Calculations on NaZnSb (sodium zinc antimonide) (#194) with GGA-PBEsol (remark: doubtful: two programs disagree under PBEsol) yield an average high-frequency dielectric constant of 14.23 and an isotropically averaged refractive index n(λ → ∞) of 3.772. Calculations on La2Ir4CuGa3 (P-4m2) with r²SCAN yield a real part of the dielectric constant at a wavelength of 633 nm of 4.0 and an ε_2 at 633 nm of 25. Calculations on Ti3W6Co(110) surface (#123) with r²SCAN yield a surface formation energy of 3.0 J/m^2. Calculations on Ca2Zn2In (#65) with r²SCAN yield a L* value of 78, an a* (CIELAB colour) of 6, a CIELAB yellow-blue coordinate b* of 8 and a CIELAB chroma C* of 10. Calculations on a (100) surface slab of VRh2 (~10 Å thick) with GGA-PBEsol yield a computed band gap of 0.0 eV. Calculations on SrLaNi2As2 (#164) with r²SCAN yield a λ at the reflectance dip of 510 nm and a dip reflectance of 28 %. With HSE06 + SOC, we obtain for electrons as charge carriers in InTa3O9 (#11) a (PF/τ)_max (300 K) of 6.2 ×10¹⁰ W/(m K² s), a (PF/τ)_max (600 K) of 15 ×10¹⁰ W/(m K² s) and a (PF/τ)_max (900 K) of 23 ×10¹⁰ W/(m K² s). With r²SCAN, we obtain for Ca5Au2Ga2 (#64) a density of states at the Fermi energy of 0.66 per eV per atom. With r²SCAN+rVV10, we obtain for SrLaGaS4 (P21/m) a 5d-projected electron count per La site in the occupied bands of 1.7, a 4f-projected electron count per La site in the occupied bands of 0.2, an occupied La 4f band center relative to the valence band maximum of -1.64 eV, a 4s-projected electron count per Ga site in the occupied bands of 0.9, an occupied Ga 4s band center relative to the valence band maximum of -8.15 eV and a 4p-projected electron count per Ga site in the occupied bands of 1.8. Calculations on Fe15GaGe4 (#123) with r²SCAN yield a ρλ along the worst axis of 16.9 ×10⁻¹⁶ Ω m² and a spin polarization of the current of 70 %. With r²SCAN, we obtain for Ge(111) contacted by Ca5Si3 an interfacial energy σ of 0.02 J/m^2. Calculations on CoTa3(PO4)6 (#1) with HSE yield a computed band gap of 3.3 eV. Calculations on Y2O2(CN2) (yttrium oxycyanamide) (#164) with r²SCAN + SOC yield a r2SCAN gap with SOC of 4.37 eV. Calculations on the (101) surface of Sr2MgReO6 (I4/m) (ending in O over SrO and, on the other side, ending in Mg over O) with r²SCAN yield an averaged surface energy E_surf of 1.35 J/m^2 and a mean direction-averaged surface stress (tensile positive) of -0.7 N/m. With r²SCAN+rVV10, we obtain for Ba3TeSe2 (#71) a first-neighbor distance r(Ba–Se) of 3.29 Å and a first-neighbor distance r(Ba–Te) of 3.38 Å. Calculations on K on Ba's site in NiAs-type BaO (P63/mmc) with r²SCAN with HSE06 band edges yield a number of unpaired electrons in the +1 charge state of 0.00, a number of unpaired electrons in the 0 charge state of 1 and a number of unpaired electrons in the -1 charge state of 0.00. Calculations on C10H6Br4Cl2CuN2 (#15) with r²SCAN+rVV10 yield a 3d-projected electron count per Cu site in the occupied bands of 9.3, an occupied Cu 3d band center relative to the valence band maximum of -2.10 eV, a 2p-projected electron count per C site in the occupied bands of 2.7, an occupied C 2p band center relative to the valence band maximum of -5.29 eV, a 2p-projected electron count per N site in the occupied bands of 3.5 and an occupied N 2p band center relative to the valence band maximum of -5.27 eV. Calculations on ScTi4N6 (#63) with r²SCAN yield a 3d-projected electron count per Sc site in the occupied bands of 1.4, a scandium 3d band centre (filled states only, Fermi level at zero) of -4.08 eV, a 3d-projected electron count per Ti site in the occupied bands of 2.2, a titanium 3d band centre (filled states only, Fermi level at zero) of -4.51 eV, a 2p-projected electron count per N site in the occupied bands of 4.2 and a nitrogen 2p band centre (filled states only, Fermi level at zero) of -4.40 eV. Calculations on LuIrPtSi2(112) surface (#129) with r²SCAN yield a work function φ of 4.5 eV. With r²SCAN, we obtain for Ag2PbGeS4 (Ama2) a largest linear electro-optic coefficient of 17.6 pm/V, a max. electro-optic FOM (n³r) of 382 pm/V and a maximum n³r/ε with ε along the applied field of 12.3 pm/V. With r²SCAN, we obtain for Ta6WRh (#200) a rigidity modulus of 93.2 GPa, a Young's modulus (Y) of 247 GPa, a Poisson coefficient of 0.32, a D_calc of 16.4 g cm⁻³, a bulk modulus −V(∂P/∂V) of 233 GPa and a universal anisotropic index of 0.36. With r²SCAN, we obtain for Zr6VTe2 (#189) a ρλ along the worst axis of 68.2 ×10⁻¹⁶ Ω m². With r²SCAN + SOC, we obtain for hole transport in Bi4O7 (#2) (remark: The undoped crystal's own electrons and holes change the coefficient by 10 μV/K or more up to 10¹⁸ per cm³ at 900 K, and the second set's often at heavier doping and lower temperature too. Those values hang on the gap, and on giving electrons and holes the same relaxation time. r2SCAN usually makes a gap too narrow. HSE06 gives these bands a gap of 2.14 eV) a thermopower S with 1e+18 carriers/cm³ at 900 K of 764 uV/K, a thermopower S with 1e+19 carriers/cm³ at 900 K of 587 uV/K, a thermopower S with 1e+20 carriers/cm³ at 900 K of 388 uV/K and a thermopower S with 1e+21 carriers/cm³ at 900 K of 188 uV/K. Calculations on GaVO4 (gallium vanadate) (#12) with GGA-PBEsol (remark: doubtful: two programs disagree under PBEsol) yield a hole eff. mass (directional harmonic avg.) of 2.182 mₑ. Calculations on RbClF4 (#140) with r²SCAN yield a conduction-band effective mass of 2.00 mₑ. Calculations on Ca(N3)2 (Fddd) (temperature: 300, grain: 50, mass of: Ca, mass: 87.6) with Boltzmann equation in r²SCAN, with Ca's mass set to 87.6 yield a wave-like tunneling fraction of the lattice thermal conductivity at 300 K from the Boltzmann transport equation in r2SCAN with the mass of one element altered of 20.00 %, a four-phonon scattering fraction for heat-carrying modes at 300 K from the Boltzmann transport equation with r2SCAN and an altered atomic mass for one element of 28.0 %, a phonon MFP at 50% κ_L accumulation at 300 K from the r2SCAN BTE with the atomic mass of one element modified of 7.7 nm, a κ_ph,a (300 K, r2SCAN BTE, modified mass for one atomic species) of 2.30 W/m·K, a κ_l,b (300 K, BTE, r2SCAN, mass substitution on one element) of 2.53 W/m·K and a c-axis lattice thermal conductivity at 300 K from the Boltzmann transport equation in r2SCAN with the atomic mass of one element altered of 1.63 W/m·K. With r²SCAN shifted to the HSE06 gap + SOC, we obtain for Mg2TeSe (R-3m) an index of refraction at 589 nm for light polarized perpendicular to the c-axis of 2.86 and a RI at 589 nm (along c) of 2.81. Calculations on BiAsSe3 (#11) with r²SCAN + SOC (remark: The undoped crystal's own electrons and holes change the coefficient by 10 μV/K or more up to 10¹⁹ per cm³ at 600 K and up to 10²⁰ at 900 K, and the second set's often at heavier doping and lower temperature too. Those values hang on the gap, and on giving electrons and holes the same relaxation time. r2SCAN usually makes a gap too narrow. HSE06 gives these bands a gap of 0.67 eV) yield a thermoelectric power of the undoped crystal along its least conducting principal axis at 300 K of -136 uV/K, a thermoelectric power of the undoped crystal along its least conducting principal axis at 600 K of 65 uV/K and a thermoelectric power of the undoped crystal along its least conducting principal axis at 900 K of 60 uV/K. In the lab, SrTe (Fm-3m) at ambient pressure shows a smallest direct gap of 3.6 eV (optical spectroscopy). With GGA-PBEsol, we obtain for SrTe (strontium telluride) (#194) (under an applied pressure of 1.5 GPa) a computed direct gap E_g,dir of 1.803 eV. With r²SCAN, we obtain for Ba6Zn7F26 (#12) a conduction-band effective mass of 0.55 mₑ. Calculations on AgMnO2 (#12) with r²SCAN+U yield a net magnetic moment μ of 0.0 μB per atom. Calculations on SrIr2Sb2(201) surface (#129) with r²SCAN yield a surface formation energy of 0.8 J/m^2.